Computed values

We ran Stillinger-Weber (force field) on Cd2 S2 Te1 Zn1 (#156) (remark: without LO-TO splitting) and found that its highest Γ-point phonon frequency is 407 1/cm.
When Na₄SiO₄ (tetrasodium orthosilicate) (#2) is calculated with r²SCAN (remark: without LO-TO splitting), the highest Γ-point phonon frequency is 940 1/cm.
When Au2 Cd1 Mg5 Pt4 (#139) is calculated with HSE (remark: without LO-TO splitting), the highest Γ-point phonon frequency is 312 1/cm.
When Hf5 In1 (#189) is calculated with GGA-PBEsol (remark: without LO-TO splitting), the highest Γ-point phonon frequency is 158 1/cm.
We ran HSE on Al3 Ir1 Rh2 (#123) (remark: without LO-TO splitting) and found that its highest Γ-point phonon frequency is 435 1/cm.
We ran r2SCAN+U on Ca2 Mn1 Nb1 O6 (#14) (remark: without LO-TO splitting) and found that its highest Γ-point phonon frequency is 787 1/cm.
When Bi2 Ca3 O7 (#36) is calculated with r²SCAN (remark: has imaginary modes; without LO-TO splitting), the highest Γ-point phonon frequency is 510 1/cm.
We ran r²SCAN on Cu4 Sc3 Si4 (#71) (remark: without LO-TO splitting) and found that its highest Γ-point phonon frequency is 414 1/cm.
When Y4GaAs5 (Imm2) is calculated with r²SCAN (remark: without LO-TO splitting), the highest Γ-point phonon frequency is 231 1/cm.
When Mg3BN3 (P4/mmm) (-0.75% biaxial strain in the (100) plane) is calculated with HSE (remark: without LO-TO splitting), the highest Γ-point phonon frequency is 1809 1/cm.
When CaCoRuO6 (P312) is calculated with PBEsol+U (remark: without LO-TO splitting), the highest Γ-point phonon frequency is 705 1/cm.
When CuGaSn (F-43m) is calculated with SevenNet-l3i5 (machine-learned potential) (remark: without LO-TO splitting), the highest Γ-point phonon frequency is 131 1/cm.
We ran r2SCAN+D3(BJ) on C₈H₇BrO₂Ru (#2) (remark: without LO-TO splitting) and found that its highest Γ-point phonon frequency is 3266 1/cm.
When C2 F6 S1 (#11) is calculated with PET-MAD-S 1.6+D3(BJ) (machine-learned potential) (remark: without LO-TO splitting), the highest Γ-point phonon frequency is 1784 1/cm.
We ran GGA-PBEsol on Ge1 Se2 Ta1 (#194) (remark: without LO-TO splitting) and found that its highest Γ-point phonon frequency is 287 1/cm.
We ran r²SCAN on CuZnW2O8 (P1) (remark: without LO-TO splitting) and found that its highest Γ-point phonon frequency is 897 1/cm.
When Pd6 S1 (#166) is calculated with GGA-PBEsol (remark: without LO-TO splitting), the highest Γ-point phonon frequency is 243 1/cm.
When C4 Cs2 K1 Pt2 Rb1 (#8) (-3% biaxial strain in the (010) plane, other dimensions held) is calculated with HSE (remark: without LO-TO splitting), the highest Γ-point phonon frequency is 1993 1/cm.
We ran MACE-MPA-0 (machine-learned potential) on Au1 Cs1 O1 (#63) (remark: doubtful: it relaxed to a cell whose proportions differ from the given one's by over 8%; without LO-TO splitting) and found that its highest Γ-point phonon frequency is 541 1/cm.
When Ba1 O10 (#124) is calculated with GGA-PBEsol (remark: without LO-TO splitting), the highest Γ-point phonon frequency is 1501 1/cm.
We ran r²SCAN on CoPt8 (I4/mmm) (remark: without LO-TO splitting) and found that its highest Γ-point phonon frequency is 188 1/cm.
When Cd3 Mg1 O4 (#215) (-1.5% uniaxial strain along [110]) is calculated with HSE12 (remark: without LO-TO splitting), the highest Γ-point phonon frequency is 515 1/cm.
We ran B3LYP on ZrS₃ (zirconium trisulfide) (#11) (remark: it relaxed far from the starting structure; without LO-TO splitting) and found that its highest Γ-point phonon frequency is 536 1/cm. Experiment gives it a highest zone-centre phonon of 525 cm⁻¹ (Raman).
When Mg1 S4 V2 (#12) (on the lattice of MgV2Se4) is calculated with r²SCAN (remark: without LO-TO splitting), the highest Γ-point phonon frequency is 389 1/cm.
When PbFCl-type lanthanum fluoride sulfide (+1% biaxial strain in the (001) plane, other dimensions held) is calculated with GGA-PBEsol (remark: without LO-TO splitting), the highest Γ-point phonon frequency is 327 1/cm.
We ran PET-OMat-S (machine-learned potential) on N4 Ta3 W3 (#99) (remark: without LO-TO splitting) and found that its highest Γ-point phonon frequency is 622 1/cm.
When In1 Mg1 Sc2 (#123) is calculated with BEEF-vdW (remark: without LO-TO splitting), the highest Γ-point phonon frequency is 254 1/cm.
We ran vdW-DF on B1 yttrium mononitride (+1.5% biaxial strain in the (001) plane, other dimensions held) (remark: without LO-TO splitting) and found that its highest Γ-point phonon frequency is 175 1/cm.
When RhCu3Al6 (P3m1) is calculated with PET-OMat-S (machine-learned potential) (remark: without LO-TO splitting), the highest Γ-point phonon frequency is 355 1/cm.
We ran HSE on Al1 Co1 Ir1 Sc1 (#216) (remark: without LO-TO splitting) and found that its highest Γ-point phonon frequency is 331 1/cm.
When Ge1 O6 Se1 Sr1 (#149) (on the lattice of SrGeTeO6) is calculated with GGA-PBEsol (remark: without LO-TO splitting), the highest Γ-point phonon frequency is 676 1/cm.
When Ir1 O4 Y1 (#14) is calculated with r²SCAN (remark: has imaginary modes; without LO-TO splitting), the highest Γ-point phonon frequency is 720 1/cm.